{"compound": "Ta2PtSe4S2", "space_group": "C2/m", "method": "r2SCAN+rVV10", "states at the Fermi level [per eV per atom]": 0.13}
{"compound": "Tm2SiO5", "space_group": "P21/c", "measured": "volume = 12.20 Å³/atom (diffraction)", "method": "r²SCAN", "volume [Å³ per atom]": 12.1}
{"compound": "OsOCl3", "space_group": "P42/mnm", "method": "r2SCAN+rVV10", "distance to the next valence band of its spin [eV]": 0.00}
{"compound": "LiAg₃TiSe₃S", "space_group": "R3m", "method": "r²SCAN", "mean electronic relative permittivity": 5.826, "long-wavelength refractive index (mean over directions)": 2.414}
{"compound": "Zr₃In₄", "space_group": "P4/mbm", "method": "PET-MAD-S 1.6 (machine-learned potential)", "shear modulus (Hill average) [GPa]": 45.60, "Young's modulus (Hill average) [GPa]": 115.5, "elastic constant C11 [GPa]": 168.8, "elastic constant C12 [GPa]": 34.59, "elastic constant C13 [GPa]": 50.09, "elastic constant C33 [GPa]": 135.6}
{"compound": "InCr₂S₄", "space_group": "Fd3̄m", "method": "r2SCAN with spin–orbit coupling", "orbital moments (spins along a, Cr) [μB]": -0.020}
{"compound": "Zr9Zn4O3", "space_group": "P63/mmc", "method": "r²SCAN", "energy of formation [eV per atom]": -1.27}
{"compound": "SrY2O4", "space_group": "Fd-3m", "system": "Zr on Y's site, in the growth that favours it most", "method": "r2SCAN with HSE06 band edges", "remark": "further charges may be stable", "formation energy with Fermi level at valence band top (charge +1) [eV]": -3.93, "formation energy with Fermi level at valence band top (charge 0) [eV]": 0.81}
{"compound": "CrMn₃", "space_group": "P4̄m2", "method": "r²SCAN", "mean Bader basin volume (Cr) [Å³]": 14.5, "mean Bader basin volume (Mn) [Å³]": 14.8}
{"compound": "MgSc₂NbO₅N", "space_group": "P1", "method": "r²SCAN", "density [g/cm³]": 4.36, "energy above competing phases [meV/atom]": 75, "cohesive energy [eV/atom]": 6.56}
{"compound": "Mn₂Al", "space_group": "I4/mmm", "method": "PBEsol", "volume [Å³ per atom]": 11.3}
{"compound": "BaN4", "space_group": "P-1", "method": "r²SCAN", "absorption of a small sphere in water (400 to 700 nm) [μm²/μm³]": 55, "absorption of a small sphere in water (700 to 1350 nm) [μm²/μm³]": 19}
{"compound": "Rb₃Na₂TlBi₂", "space_group": "P3m1", "method": "r2SCAN+rVV10", "energy above hull [meV/atom]": 45, "cohesive energy [eV/atom]": 1.93, "density [g/cm³]": 4.82, "formation energy with spin-orbit coupling [eV/atom]": -0.399}
{"compound": "C₂₀H₁₁ClN₂O₂", "space_group": "P1̄", "method": "r2SCAN with spin–orbit coupling", "valence spin splitting [meV]": 0.00, "valence spin splitting coefficient α [eV Å]": 0.00, "conduction spin splitting [meV]": 0.00, "conduction spin splitting coefficient α [eV Å]": 0.00}
{"compound": "La₃Au₅Zn₆", "space_group": "Immm", "method": "r²SCAN", "elastic constant (C44) [GPa]": 34.5, "elastic constant (C55) [GPa]": 18.1, "elastic constant (C66) [GPa]": 37.0}
{"compound": "bixbyite In2O3", "space_group": "Ia-3", "system": "Zn on In's site next to a vacancy of In", "method": "HSE06", "remark": "the host may rearrange around Zn_In–v_In(+2); another spin is within 0.1 eV", "net spin moment (charge +2) [μB]": 4}